DFT results

Q: What does DFT-r2SCAN give for the tungsten osmium boride WOsB2 [#38]?
A: The heat of formation is -0.05 eV atom⁻¹.

Q: What does DFT-r2SCAN give for intermetallic FeRh6Al5 [#65]?
A: The plasma energy is 2.49 eV, the Fermi velocity v_F (rms) is 3.47 ×10⁵ m/s, the ρλ is 31.9 ×10⁻¹⁶ Ω m², the minimum unscreened plasma frequency is 2.02 eV, the maximum plasma frequency is 2.86 eV and the ρ_0λ along the best axis is 27.3 ×10⁻¹⁶ Ω m².

Task: estimate the DFT-r2SCAN result for the cesium technetium fluoride CsTcF6 [#166].
Answer: VB effective density of states at 300 K 8.3e+20 per cm³, ΔE to next VB (same spin) 0.00 eV and ΔE to VB top of opposite spin 2.65 eV

Q: What does r2SCAN with hybrid band edges give for amorphous Si0.6Zr0.4O2 on InAlAs2 (remark: a learned potential made the glass; this method failed its lab check)?
A: The conduction band offset (CBO, Si0.6Zr0.4O2 minus InAlAs2) is 2.456 eV and the valence band offset (VBO, barrier for holes from InAlAs2 into Si0.6Zr0.4O2) is 3.929 eV.

Task: estimate the B3LYP result for Gd3Ga5O12 [Ia-3d].
Answer: θ_Debye 507 K
As measured, Gd3Ga5O12 (Ia-3d) has a Debye temperature of 515 K (garnet, from elastic constants).

Task: estimate the r2SCAN+rVV10 result for C8H14B2F8N2 [#14].
Answer: effective mass of electrons 19.00 m_e

Task: estimate the DFT-r2SCAN result for the barium palladium phosphide BaPd2P [#65].
Answer: average volume per atom 21.3 Å3/atom

Q: What does DFT-r2SCAN give for intermetallic NiAu3Al8 [#221]?
A: The lowest optical-branch frequency at the BZ center (negative for an imaginary mode) is 97.47 cm^-1.

Task: estimate the DFT-r2SCAN result for the nickel germanide Ni2Ge [#194] (remark: metallic, and in good metals electrons carry most of the heat).
Answer: Pugh's ratio B/G 3.86, v_l 5.40 km s⁻¹, transverse wave speed c_T 2.37 km s⁻¹, Debye velocity 2.67 km s⁻¹, θ_Debye 353 K and κ_min 1.1 W/m·K

Task: estimate the DFT-r2SCAN result for intermetallic Zr2Au3Zn3 [#160] (remark: metallic, and in good metals electrons carry most of the heat).
Answer: Pugh's ratio B/G 5.84, v_l 3.79 km s⁻¹, transverse wave speed c_T 1.41 km s⁻¹, Debye velocity 1.61 km s⁻¹, θ_Debye 185 K and κ_min 0.55 W/m·K

Q: What does DFT-r2SCAN give for Al3PAsSb [C222]?
A: The lowest optical-branch frequency at the BZ center (negative for an imaginary mode) is 80.25 cm^-1, the lattice thermal conductivity at 300 K, averaged over x, y and z is 33.44 W/m·K and the isotropic average of the lattice thermal conductivity tensor at 300 K in the absence of isotopic disorder is 33.92 W/m·K.

Q: What does r2SCAN+rVV10 give for BaUS3 [Pnma]?
A: The average volume per atom is 28.1 Å3/atom.
In experiments on it, the volume is 27.70 Å³/atom (100 K, diffraction).

Task: estimate the vdW-DF2 result for GeC [#194].
Answer: average volume per atom 18.6 Å3/atom

Q: What does DFT-r2SCAN give for intermetallic MgRh2Bi2 [#59]?
A: The magnetic moment is 0.07 μB per atom.

Q: What does MS2 give for zinc-blende AlP [#216]?
A: The heat of formation is -0.77 eV atom⁻¹.
When it is measured, the formation enthalpy is -167 kJ/mol, or -0.865 eV/atom (zinc blende, 298 K).

Q: What does AM05 give for TaAu [P21/m] (on the lattice of VAu) (remark: doubtful)?
A: The density of states within about 0.2 eV of the Fermi energy is 0.704 states/eV per atom.

Q: What does DFT-r2SCAN give for the strontium palladium fluoride SrPdF5 [#15]?
A: The magnetic moment is 0.00 μB per atom.

Task: estimate the DFT-r2SCAN result for the lithium calcium ruthenium oxide LiCa3RuO6 [#167].
Answer: average spin moment per Ru atom including induced moments 2.92 Bohr magnetons

Q: What does r2SCAN+rVV10 give for Mn5GePo3 [#129]?
A: The magnetic moment is 0.00 μB per atom.

Q: What does HSE06 + spin-orbit coupling give for n-type carriers in silver zinc scandium fluoride Ag2ZnScF7 [#44]?
A: The Seebeck coefficient α for a doping density of 1e+18/cm³ at 900 K is -568 uV/K, the Seebeck coefficient α for a doping density of 1e+19/cm³ at 900 K is -371 uV/K and the Seebeck coefficient α for a doping density of 1e+20/cm³ at 900 K is -184 uV/K.

Task: estimate the DFT-r2SCAN result for pirquitasite (SnZnAg2S4) [#82].
Answer: Fröhlich α for holes 0.71 and dimensionless Fröhlich coupling strength for conduction electrons 0.36

Q: What does DFT-r2SCAN give for CsVO9S2 [#14]?
A: The average volume per atom is 15.8 Å3/atom.

Task: estimate the HSE06 + spin-orbit coupling result for YIrGe2 [Immm].
Answer: intrinsic σ/τ at 300 K 200 ×10¹⁸ per Ω m s, intrinsic σ/τ at 600 K 200 ×10¹⁸ per Ω m s and intrinsic σ/τ at 900 K 200 ×10¹⁸ per Ω m s

Q: What does DFT-r2SCAN give for Be2GeSiAs4 [I-4] (remark: signs depend on the cell's orientation)?
A: The nonlinear optical coefficient d14 is 42.9 pm/V and the nonlinear optical coefficient d31 is -1.11 pm/V.

Q: What does DFT-HSE06 give for Be4TeSe3 [#31]?
A: The calculated electronic band gap is 3.68 eV.

Q: What does DFT-HSE06 give for the sodium manganese chromium fluoride NaMn2CrF8 [#65]?
A: The max. abs. magnetic moment per Mn atom (within atomic spheres) is 4.23 Bohr magnetons and the max. abs. magnetic moment per Cr atom (within atomic spheres) is 2.47 Bohr magnetons.

Q: What does r2SCAN+rVV10 give for C5H9N3 [#19]?
A: The Bader partial charge averaged over C sites is 0.51 e, the Bader partial charge averaged over H sites is 0.15 e and the Bader partial charge averaged over N sites is -1.29 e.

Task: estimate the DFT-r2SCAN result for intermetallic Y2CuZn5 [#63].
Answer: real part of the dielectric constant at a wavelength of 633 nm -12 and ε_2 at 633 nm 12

Q: What does r2SCAN+U give for the calcium silver cobalt fluoride CaAgCoF6 [#7]?
A: The average volume per atom is 12.9 Å3/atom.

Q: What does r2SCAN + spin-orbit coupling give for C6H3KN2O4 [Cc]?
A: The magnitude of the valence-band spin splitting is 0.00 meV and the magnitude of the conduction-band spin splitting is 0.00 meV.

Q: What does r2SCAN+rVV10 give for As16Te3 [#166]?
A: The ρ × λ (worst axis) is 209 ×10⁻¹⁶ Ω m².

Task: estimate the DFT-r2SCAN result for Ir2ZrIn [I4/mmm].
Answer: DOS at E_F with SOC 0.25 per eV per atom